{"formula": "C7H12O2 (P21, 42 atoms per cell, 150 K, diffraction)", "source": "measured", "unit-cell volume [Å³]": 362.7}
{"formula": "Na2ThF6 (β2-Na2ThF6 type, P321, Z = 1)", "source": "measured", "unit-cell volume [Å³]": 119.3}